First-principles data

tetragonal potassium superoxide / r2SCAN+rVV10 / formation energy: -1.00 eV per atom; vs expt.: formation enthalpy = -284.9 kJ/mol (298.15 K, National Bureau of Standards evaluation of measured thermochemical data)
ScAg2GaS4 (I-4) / MS-B86bl / formation energy: -0.75 eV per atom
Zn3CdAs4O14 (P1) / HSE06 / formation energy: -1.38 eV per atom
ordered KHf0.75Ti0.25S2 (R-3m) / PBEsol / formation energy: -1.51 eV per atom
Y2InAlC (P4/mmm) / r²SCAN / formation energy: -0.53 eV per atom
fct iron platinum / MS2 / formation energy: -0.27 eV per atom; vs expt.: formation enthalpy = -45.9 kJ/mol
Hg6S3Se2Te (P3m1) / r2SCAN+rVV10 / formation energy: -0.20 eV per atom
Y4BiTa11O36 (P-1) / r2SCANh / formation energy: -3.17 eV per atom
Sc1.25Mn3.75Ge3 (P63/mcm), random alloy / r²SCAN / formation energy: -0.34 eV per atom
Y4NiCu3 (P4/mmm) / r2SCAN+rVV10 / formation energy: -0.25 eV per atom
BaSr4 (R-3m) / r2SCAN+SOC / formation energy: 0.01 eV per atom
MgCoGe (P4/nmm) / r2SCAN+rVV10 / formation energy: -0.21 eV per atom
Ag2MoO4 (silver molybdate) (Cm) / r²SCAN / formation energy: -1.26 eV per atom; vs expt.: Ag2MoO4 (Fd-3m): formation enthalpy = -840.9 kJ/mol
BaMgMnF7 (P21/c) / r2SCAN+U / formation energy: -3.56 eV per atom
CoPt4 (I4/m) / TM (remark: doubtful: it includes the strain energy of another functional's geometry) / formation energy: -0.04 eV per atom
Sn2BiF (P4/nmm) / r2SCAN+rVV10 / formation energy: -0.66 eV per atom